formula; space group; functional; remark; result; measured
tetragonal ZrO₂(001)/cubic TaC(100); -; r2SCAN+rVV10; "an idealized interface; this method failed its lab check"; "clamped-ion inverse interface capacitance -1.2 m²/F; clamped-ion EOT penalty -0.4 angstrom"; -
vanadium(V) oxide; Cm, #8; r2SCAN+U+rVV10; -; theoretical smallest direct gap 2.37 eV; V2O5 (Pmmn): smallest direct gap = 2.3 eV (powder, diffuse reflectance)
Ba₃MgZn₇; Cmcm, #63; r²SCAN; -; "Fermi-level DOS projected onto Ba 5d orbitals (per eV per Ba atom) 1.41; Fermi-level DOS projected onto Zn 3d orbitals (per eV per Zn atom) 0.008"; -
MgCrO₄·11H₂O; P1̄, #2; r2SCAN+rVV10; -; "main component V_zz of the EFG tensor at Cr 0.84 ×10²¹ V/m²; EFG asymmetry parameter η at the Cr site 0.30; size of the Cr NMR quadrupolar coupling C_Q 3.05 MHz; Cr NQR frequency ν_NQR (highest line) 1.55 MHz"; -
C₃H₈N₁₀O; P1̄, #2; r2SCAN+rVV10; -; "main component V_zz of the EFG tensor at O 13.2 ×10²¹ V/m²; EFG asymmetry parameter η at the O site 0.67; size of the O NMR quadrupolar coupling C_Q 8.15 MHz; O NQR frequency ν_NQR (highest line) 2.28 MHz"; -
ErAlH₆; R3̄m, #166; LDA; -; total magnetic moment per atom 0.37 μ_B/atom; -
Rb2IrCl4F2; C2/m; r2SCAN+rVV10 shifted to the HSE06 gap; -; "theoretical excess of the optical onset over the energy gap 0.16 eV; lowest photon energy with direct absorption coefficient α_dir ≥ 10 μm⁻¹ 1.88 eV; linear absorption coefficient (direct transitions, 589 nm) 1.3 per μm; η_max of an ideal 0.5 μm thick solar cell (direct transitions only) 12.5 %"; -
C₁₂H₁₄N₄O₂; P2₁/c, #14; r2SCAN+rVV10; -; "energy above hull (E_hull) 209 meV/atom; cohesive energy 4.85 eV atom⁻¹; mass density 1.50 g/cm³"; -